Calculated properties

According to PET-OMAD-S (machine-learned potential), CsCl-type RuSi (space group Pm-3m) has a mean coefficient of linear thermal expansion at T = 300 K of 9.693 ppm/K, a Grüneisen constant γ at 300 K of 2.422, a heat capacity at 300 K under constant pressure of 45.36 J/(mol K) and an entropy at 298.15 K of 50.34 J/(mol K).

According to PET-OMAD-S (machine-learned potential), fcc Ag has a mean coefficient of linear thermal expansion at T = 300 K of 17.08 ppm/K, a Grüneisen constant γ at 300 K of 2.377, a heat capacity at 300 K under constant pressure of 25.13 J/(mol K) and an entropy at 298.15 K of 40.63 J/(mol K). As measured, Ag (Fm-3m) has a linear thermal expansion coefficient of 18.9 10⁻⁶/K (293 K), a Grüneisen parameter of 2.4 (fcc, 298 K, from expansion, compressibility and heat capacity), a heat capacity of 24.8 J/(mol K) (300 K) and a standard entropy of 42.55 J/(mol K) (native silver, 298 K).

At the GGA-PBEsol level, rock-salt SrTe (space group Fm-3m) shows a mean coefficient of linear thermal expansion at T = 300 K of 15.27 ppm/K, a Grüneisen constant γ at 300 K of 1.454, a heat capacity at 300 K under constant pressure of 49.90 J/(mol K) and an entropy at 298.15 K of 91.58 J/(mol K).

According to PET-OMAD-S (machine-learned potential), trigonal AlBaGeH (space group P3m1) has a mean coefficient of linear thermal expansion at T = 300 K of 15.23 ppm/K, a Grüneisen constant γ at 300 K of 1.331, a heat capacity at 300 K under constant pressure of 77.56 J/(mol K) and an entropy at 298.15 K of 111.48 J/(mol K).

According to PET-OMAD-S (machine-learned potential), Nb (space group Im-3m) has a mean coefficient of linear thermal expansion at T = 300 K of 8.255 ppm/K, a Grüneisen constant γ at 300 K of 1.606, a heat capacity at 300 K under constant pressure of 24.30 J/(mol K) and an entropy at 298.15 K of 37.33 J/(mol K). When it is measured, the linear thermal expansion coefficient is 7.2 10⁻⁶/K, the Grüneisen parameter is 1.59 (298 K, ultrasonic bulk modulus with handbook expansion and heat capacity), the heat capacity is 25.3 J/(mol K) (bcc, 298 K) and the standard entropy is 36.4 J/(mol K) (298.15 K, evaluated compilation).

At the GGA-PBEsol level, body-centered cubic Ta shows a mean coefficient of linear thermal expansion at T = 300 K of 6.591 ppm/K, a Grüneisen constant γ at 300 K of 1.763, a heat capacity at 300 K under constant pressure of 25.42 J/(mol K) and an entropy at 298.15 K of 41.25 J/(mol K). As measured, it has a linear thermal expansion coefficient of 6.6 10⁻⁶/K (fibre), a Grüneisen parameter of 1.75 (293 K, from expansion), a heat capacity of 25.7 J/(mol K) (bcc, 293 K) and a standard entropy of 41.5 J/(mol K) (298 K).

At the GGA-PBEsol level, rock-salt SnTe (space group Fm-3m) shows a mean coefficient of linear thermal expansion at T = 300 K of 18.23 ppm/K, a Grüneisen constant γ at 300 K of 2.001, a heat capacity at 300 K under constant pressure of 50.82 J/(mol K) and an entropy at 298.15 K of 99.92 J/(mol K). When it is measured, the linear thermal expansion coefficient is 18.6 10⁻⁶/K (313 to 673 K, high-temperature X-ray diffraction), the heat capacity is 51.5 J/(mol K) (298.15 K) and the standard entropy is 103 J/(mol K) (cubic).

At the GGA-PBE level, zinc-blende ZnTe shows a mean coefficient of linear thermal expansion at T = 300 K of 10.04 ppm/K, a Grüneisen constant γ at 300 K of 0.966, a heat capacity at 300 K under constant pressure of 48.70 J/(mol K) and an entropy at 298.15 K of 84.06 J/(mol K). Experimentally, it has a linear thermal expansion coefficient of 8.2 10⁻⁶/K (300 K), a Grüneisen parameter of 0.07 (zincblende, low-temperature limit, from thermal expansion), a heat capacity of 49.48 J/(mol K) (298 K, from fit to measured heat capacities, calorimetry) and a standard entropy of 79 J/(mol K) (zincblende, 298 K).